First-principles data

When HfZrB4 (hafnium zirconium boride) (P6/mmm) is calculated with r²SCAN, the lowest ω_opt(Γ) (< 0 if imaginary) is 183.3 1/cm, the mean linear thermal expansivity at 300 K is 4.844 ppm/°C, the α_⊥c(300 K) is 4.205 ppm/°C, the CTE ∥ c at 300 K is 6.121 ppm/°C, the mode-averaged Grüneisen parameter at T = 300 K is 1.383 and the isobaric heat capacity C_p at T = 300 K is 96.78 J/(mol K).
We ran GGA-PBEsol on LaScO3 (lanthanum scandium oxide) (P21/m) and found that its lowest ω_opt(Γ) (< 0 if imaginary) is 104.2 1/cm, its average electronic part of the relative permittivity is 4.242, its mean linear thermal expansivity at 300 K is 7.708 ppm/°C, its mode-averaged Grüneisen parameter at T = 300 K is 0.904, its isobaric heat capacity C_p at T = 300 K is 101.40 J/(mol K) and its entropy at 298.15 K is 106.05 J/(mol K).
When InSe (indium selenide) (Pnnm) is calculated with GGA-PBEsol, the lowest ω_opt(Γ) (< 0 if imaginary) is 35.02 1/cm, the mean linear thermal expansivity at 300 K is 3.429 ppm/°C, the mode-averaged Grüneisen parameter at T = 300 K is 0.160, the isobaric heat capacity C_p at T = 300 K is 48.30 J/(mol K) and the entropy at 298.15 K is 85.42 J/(mol K). As measured, InSe (phase not stated) has a linear thermal expansion coefficient of 12.4 10⁻⁶/K (along c, 300 K), a heat capacity of 49.8 J/(mol K) (powder, 298.15 K, average of two measurements) and a standard entropy of 19.5 cal/(mol K) (298 K).
We ran r²SCAN on SnPb2SiO8 (Cmmm) and found that its lowest ω_opt(Γ) (< 0 if imaginary) is 62.39 1/cm, its mean linear thermal expansivity at 300 K is 4.239 ppm/°C, its mode-averaged Grüneisen parameter at T = 300 K is 0.902, its isobaric heat capacity C_p at T = 300 K is 224.6 J/(mol K) and its entropy at 298.15 K is 226.0 J/(mol K).
We ran GGA-PBEsol on AlBNP (Pmc21) and found that its lowest ω_opt(Γ) (< 0 if imaginary) is 160.1 1/cm, its mean linear thermal expansivity at 300 K is 3.799 ppm/°C, its mode-averaged Grüneisen parameter at T = 300 K is 0.819, its isobaric heat capacity C_p at T = 300 K is 65.20 J/(mol K) and its entropy at 298.15 K is 49.64 J/(mol K).
When PdTeO4 (C2/c) is calculated with GGA-PBEsol, the lowest ω_opt(Γ) (< 0 if imaginary) is 100.5 1/cm, the mean linear thermal expansivity at 300 K is 6.434 ppm/°C, the mode-averaged Grüneisen parameter at T = 300 K is 0.260, the isobaric heat capacity C_p at T = 300 K is 114.42 J/(mol K) and the entropy at 298.15 K is 124.50 J/(mol K).
When the Pd-Ag-Al compound Pd2AgAl (P4/mmm) is calculated with r²SCAN, the lowest ω_opt(Γ) (< 0 if imaginary) is 103.7 1/cm, the mean linear thermal expansivity at 300 K is 12.80 ppm/°C, the mode-averaged Grüneisen parameter at T = 300 K is 2.184, the isobaric heat capacity C_p at T = 300 K is 96.80 J/(mol K) and the entropy at 298.15 K is 137.32 J/(mol K).
When Mg2SrS3 (magnesium strontium sulfide) (P-3m1) is calculated with GGA-PBEsol, the lowest ω_opt(Γ) (< 0 if imaginary) is 105.1 1/cm, the mean linear thermal expansivity at 300 K is 15.36 ppm/°C, the α_⊥c(300 K) is 15.66 ppm/°C, the CTE ∥ c at 300 K is 14.75 ppm/°C, the mode-averaged Grüneisen parameter at T = 300 K is 1.647 and the isobaric heat capacity C_p at T = 300 K is 141.30 J/(mol K).
We ran PET-OMAD-S (machine-learned potential) on B11 TiAu and found that its lowest ω_opt(Γ) (< 0 if imaginary) is 106.4 1/cm, its mean linear thermal expansivity at 300 K is 10.16 ppm/°C, its mode-averaged Grüneisen parameter at T = 300 K is 1.919, its isobaric heat capacity C_p at T = 300 K is 47.74 J/(mol K) and its entropy at 298.15 K is 69.58 J/(mol K).
We ran r²SCAN on the Hf-Pd-Cu compound HfPd2Cu (P4/mmm) and found that its lowest ω_opt(Γ) (< 0 if imaginary) is 103.4 1/cm, its mean linear thermal expansivity at 300 K is 12.09 ppm/°C, its mode-averaged Grüneisen parameter at T = 300 K is 2.395, its isobaric heat capacity C_p at T = 300 K is 101.32 J/(mol K) and its entropy at 298.15 K is 158.80 J/(mol K).
When TiAuGa (F-43m) is calculated with r²SCAN, the lowest ω_opt(Γ) (< 0 if imaginary) is 179.2 1/cm, the mean linear thermal expansivity at 300 K is 8.458 ppm/°C, the mode-averaged Grüneisen parameter at T = 300 K is 1.598, the isobaric heat capacity C_p at T = 300 K is 71.01 J/(mol K) and the entropy at 298.15 K is 98.46 J/(mol K).
We ran GGA-PBEsol on LaYO3 (lanthanum yttrium oxide) (P21/m) and found that its lowest ω_opt(Γ) (< 0 if imaginary) is 91.79 1/cm, its mean linear thermal expansivity at 300 K is 10.41 ppm/°C, its mode-averaged Grüneisen parameter at T = 300 K is 1.627, its isobaric heat capacity C_p at T = 300 K is 106.00 J/(mol K) and its entropy at 298.15 K is 116.70 J/(mol K). In the lab, LaYO3 (Pnma) shows a linear thermal expansion coefficient of 11.1 10⁻⁶/K (doped with 10 mol% Sr, dry air, dilatometry).
When the Ru-Cu compound RuCu (P4/mmm) is calculated with PET-OMAD-S (machine-learned potential), the lowest ω_opt(Γ) (< 0 if imaginary) is 148.2 1/cm, the mean linear thermal expansivity at 300 K is 7.898 ppm/°C, the mode-averaged Grüneisen parameter at T = 300 K is 1.675, the isobaric heat capacity C_p at T = 300 K is 47.92 J/(mol K) and the entropy at 298.15 K is 67.96 J/(mol K).
When Mg2Si (magnesium silicide) (P4/nmm) is calculated with GGA-PBEsol, the lowest ω_opt(Γ) (< 0 if imaginary) is 122.3 1/cm, the mean linear thermal expansivity at 300 K is 20.52 ppm/°C, the α_⊥c(300 K) is 25.12 ppm/°C, the CTE ∥ c at 300 K is 11.31 ppm/°C, the mode-averaged Grüneisen parameter at T = 300 K is 1.764 and the isobaric heat capacity C_p at T = 300 K is 71.34 J/(mol K). In experiments on Mg2Si (CaF2 type, Fm-3m), the linear thermal expansion coefficient is 14.8 10⁻⁶/K. In experiments on Mg2Si (Fm-3m), the linear thermal expansion coefficient is 11.5 10⁻⁶/K (300 K), the Grüneisen parameter is 1.32 (high-temperature value, thermal expansion) and the heat capacity is 67.9 J/(mol K) (298 K).
We ran GGA-PBEsol on VSe (vanadium selenide) (P-6m2) and found that its lowest ω_opt(Γ) (< 0 if imaginary) is 303.6 1/cm, its mean linear thermal expansivity at 300 K is 9.489 ppm/°C, its α_⊥c(300 K) is 8.714 ppm/°C, its CTE ∥ c at 300 K is 11.04 ppm/°C, its mode-averaged Grüneisen parameter at T = 300 K is 1.656 and its isobaric heat capacity C_p at T = 300 K is 47.02 J/(mol K).
When YFe2Si2 (yttrium iron silicide) (I4/mmm) is calculated with GGA-PBEsol, the lowest ω_opt(Γ) (< 0 if imaginary) is 165.4 1/cm, the mean linear thermal expansivity at 300 K is 7.303 ppm/°C, the mode-averaged Grüneisen parameter at T = 300 K is 1.338, the isobaric heat capacity C_p at T = 300 K is 111.10 J/(mol K) and the entropy at 298.15 K is 119.70 J/(mol K).